DFT results

Within r2SCAN+U+rVV10, triclinic Br6NaTiTl2 [No. 2] is found to have a net moment of 0.10 μB per atom. Within r2SCAN, inverse Heusler CoFe2Si [No. 216] is found to have a net moment of 1.31 μB per atom. Experiment gives it a saturation moment per atom of 1.248 μB (inverse Heusler Xa (Hg2CuTi type)). Within HSE06, Cu4ZrSe4 [P-43m] is found to have a net moment of 0.00 μB per atom. Ba2Mg3O5 [Pmmn] was studied in r2SCAN, where its net moment equals 0.00 μB per atom. Within r2SCAN+U, trigonal AgBa3Fe2O9 [No. 164] is found to have a net moment of 0.00 μB per atom. monoclinic La12Pt5Ru2 [No. 12] was studied in r2SCAN, where its net moment equals 0.03 μB per atom. Within r2SCAN, orthorhombic perovskite NaO3Ta [No. 62] is found to have a net moment of 0.00 μB per atom. monoclinic Cd2O4Rb3 [No. 12] was studied in r2SCAN, where its net moment equals 0.11 μB per atom. tetragonal Ba2O4V [No. 139] was studied in LDA, where its net moment equals 0.11 μB per atom. Within r2SCAN, monoclinic Ca2CoSn2 [No. 12] is found to have a net moment of 0.00 μB per atom. Within r2SCAN+rVV10, monoclinic As3CoCr2V [No. 12] is found to have a net moment of 0.58 μB per atom. Within r2SCAN, orthorhombic Co3Ga2Ge [No. 65] is found to have a net moment of 0.32 μB per atom. monoclinic Pd4Pt5Rh2 [No. 12] was studied in r2SCAN, where its net moment equals 0.55 μB per atom. TiAgZn4 [P6/mmm] was studied in r2SCAN, where its net moment equals 0.07 μB per atom. FeIr3 [P4/mmm] (+3.6% biaxial strain in the (110) plane) was studied in PBEsol, where its net moment equals 0.00 μB per atom. Within r2SCAN+rVV10, InSiAs [Imm2] is found to have a net moment of 0.00 μB per atom. hexagonal Mg2N2Ta [No. 194] was studied in r2SCAN+rVV10, where its net moment equals 0.00 μB per atom. trigonal B2Mn4O25S6 [No. 147] was studied in r2SCAN+U, where its net moment equals 0.00 μB per atom. rhombohedral Br3Cr [No. 148] was studied in r2SCAN-L (remark: in its own antiferromagnetic order), where its net moment equals 0.00 μB per atom. In experiments on it, the saturation moment per atom is 0.7725 μB (SQUID magnetometry). Within r2SCAN, monoclinic Li3Mg2O6Rh [No. 12] is found to have a net moment of 0.00 μB per atom. orthorhombic As2CdHgP2 [No. 20] was studied in r2SCAN+rVV10, where its net moment equals 0.00 μB per atom. monoclinic Ge2MgO8Sr3 [No. 15] was studied in r2SCAN, where its net moment equals 0.00 μB per atom. Within r2SCAN+rVV10, monoclinic F2NiS6 [No. 12] is found to have a net moment of 0.00 μB per atom. trirutile O6Ta2V (+2% (100) biaxial strain) was studied in r2SCAN+SOC (remark: not the ground state), where its net moment equals 0.33 μB per atom.